According to DFT-r2SCAN, In₄RuBa [Pmma, orthorhombic] has a plasma frequency of 3.40 eV, a rms Fermi velocity of 4.38 ×10⁵ m/s, a resistivity times mean free path of 20.5 ×10⁻¹⁶ Ω m², a lowest plasma frequency of 2.64 eV, a highest plasma frequency of 4.28 eV and a resistivity times mean free path along best axis of 13.7 ×10⁻¹⁶ Ω m².

According to DFT-r2SCAN, CdLa₂Si₂ [P4/mbm, tetragonal] has a plasma energy in r2SCAN of 2.48 eV, a resistivity at 300 K of a square wire 8 nm wide in r2SCAN of 84.4 μΩ cm, a phonon-limited resistivity at 77 K by Ziman's formula in r2SCAN of 12.72 μΩ cm, a Drude lifetime of the electrons at 300 K in r2SCAN of 10.9 fs, a rise of the phonon-limited resistivity with temperature at 300 K of 0.359 % per K and a ratio of the highest to the lowest resistivity by direction in r2SCAN of 1.07.

At the MVS level, AlRhPtRu [F4̄3m, cubic] shows a mean Fermi velocity of 2.097 10⁵ m/s.

According to r²SCAN+SOC, (C4H6O2N2)(C2H2O4)·2H2O [P-1] has a valence spin splitting of 0.00 meV, a valence spin splitting coefficient α of 0.00 eV Å, a conduction spin splitting of 0.00 meV and a conduction spin splitting coefficient α of 0.00 eV Å.

At the DFT-r2SCAN level, SrCoZn11 [C2/m] shows a states at the Fermi level per eV per atom of its element (Sr 4d) of 0.73, a states at the Fermi level per eV per atom of its element (Co 3d) of 0.68 and a states at the Fermi level per eV per atom of its element (Zn 3d) of 0.007.

According to DFT-HSE06, Re₂EuO₈ [P3̄m1, trigonal] has a computed least direct gap of 1.08 eV.

At the DFT-r2SCAN level, CuPt₆Ti₅ [Immm, orthorhombic] shows a states at the Fermi level per eV per atom of its element (Ti 3d) of 0.85, a states at the Fermi level per eV per atom of its element (Pt 5d) of 0.23 and a states at the Fermi level per eV per atom of its element (Cu 3d) of 0.15.

According to r²SCAN and r²SCAN+rVV10, TbTlP₂Se₆ [P2₁, monoclinic] (remark: signs depend on the cell's orientation) has a Pockels coefficient (r22) of -4.08 pm/V, a Pockels coefficient (r61) of -0.92 pm/V, a Pockels coefficient (r43) of -0.40 pm/V, a Pockels coefficient (r12) of -0.40 pm/V, a Pockels coefficient (r63) of 0.37 pm/V and a Pockels coefficient (r32) of -0.35 pm/V.

At the DFT-r2SCAN level, GaFeMnCr [F4̄3m, cubic] shows a nearest neighbours (Cr–Ga) of 2.55 Å, a nearest neighbours (Cr–Mn) of 2.55 Å and a nearest neighbours (Mn–Fe) of 2.55 Å.

According to DFT-r2SCAN, Y3IrGa3Sn2 [P-62m] has an interband ε2 (0.5 eV) of 14, an interband ε2 (0.75 eV) of 7.6, an interband ε2 (1 eV) of 9.3, an interband ε2 (1.25 eV) of 13, an interband ε2 (1.5 eV) of 20 and an interband ε2 (2 eV) of 23.

At the DFT-r2SCAN level, Sn₃Ni₂La₃ [Cmcm, orthorhombic] shows a states at the Fermi level per eV per atom of its element (La 5d) of 0.47, a states at the Fermi level per eV per atom of its element (La 4f) of 0.056, a states at the Fermi level per eV per atom of its element (Ni 3d) of 0.39, a states at the Fermi level per eV per atom of its element (Sn 5s) of 0.017 and a states at the Fermi level per eV per atom of its element (Sn 5p) of 0.24.

At the DFT-r2SCAN level, BaGaIO6 [P312] shows a shear modulus of 43.7 GPa, a Young's modulus of 114 GPa, a Poisson ratio of 0.31, a density of 5.32 g/cm³, a hydrostatic bulk modulus of 93.5 GPa and a universal anisotropy index of 1.1.

At the r²SCAN+U level, KCeS₂O₈ [P1̄, triclinic] shows a distance to the next valence band of its spin of 0.00 eV and a distance to the valence top of the other spin of 2.03 eV.

According to vdW-DF3-opt2, YPb2 [Cmcm] (+1.5% biaxial strain in the (100) plane) has a volume of 28.5 Å³/atom. Experimentally, unstrained YPb2 (Cmcm) has a volume of 27.77 Å³/atom (diffraction).

According to DFT-r2SCAN, SbO₂ (antimony tetroxide) [Pnna, orthorhombic] (remark: has imaginary modes) has a most imaginary phonon frequency of -66 cm-1 and a highest phonon frequency of 826 cm-1.

According to DFT-r2SCAN, Ti3NbGe2C2 [P3m1] has a colour CIELAB (L*) of 73, a colour CIELAB (a*) of 3, a colour CIELAB (b*) of -2 and a colour CIELAB (C*) of 3.

At the DFT-r2SCAN level, ScGe₂ (scandium digermanide) [I4₁/amd, tetragonal] shows a superconducting gap of 0.26 meV, a gap spread of 35 %, a London penetration depth of 48 nm, a coherence length of 350 nm, a Sommerfeld coefficient with phonon enhancement of 4.2 mJ/(K² mol of formula units) and a states of both spins at Fermi level of 0.39 per eV per atom.

According to r²SCAN+SOC, Tl₅SbO₅ [Cmc2₁, orthorhombic] has a r2SCAN gap with the coupling of 1.62 eV.

At the r²SCAN+rVV10 level, LaAgLi₂Br₆ [R3, rhombohedral] shows an electron density of states mass of 49 m_e, an effective density of conduction states at 300 K of 8.7e+21 per cm³, a distance to the next conduction band of 0.01 eV, a hole mass of 2.8 m_e, a hole density of states mass of 4.4 m_e and an effective density of valence states at 300 K of 2.3e+20 per cm³.

According to r²SCAN+rVV10, C₂₄H₃₀Fe₄O₁₄ [P1̄, triclinic] has a hole mass (along a) of 9.6 m_e.

According to HISS, Ca₂BN₂F (001) [Pnma, orthorhombic] (5.0 Å film) has a computed band gap of 2.46 eV.

At the r²SCAN+SOC level, holes in ordered Hg₀.₂Cd₀.₈O [C2/m, monoclinic] (remark: The undoped crystal's own electrons and holes change the coefficient by 10 μV/K or more up to 10²¹ per cm³ at 300 K, up to 10²¹ at 600 K and up to 10²¹ at 900 K, and the second set's often at heavier doping and lower temperature too. Those values hang on the overlap, and on giving electrons and holes the same relaxation time. r2SCAN can close a real gap) shows a Seebeck coefficient at 900 K (doping 1e+18 per cm³) of 18 μV/K, a Seebeck coefficient at 900 K (doping 1e+19 per cm³) of 20 μV/K, a Seebeck coefficient at 900 K (doping 1e+20 per cm³) of 37 μV/K and a Seebeck coefficient at 900 K (doping 1e+21 per cm³) of 118 μV/K.

At the DFT-r2SCAN level, AlCoRu [Cmcm, orthorhombic] (+0.8% biaxial strain in the (001) plane) shows a volume of 13.1 Å³/atom.

At the r²SCAN with HSE06 band edges level, a gallium self-interstitial in chalcopyrite silver gallium sulfide [I4̄2d, tetragonal] (in the growth that favours it most) (remark: further charges may be stable) shows a formation energy with Fermi level in mid gap of 2.36 eV.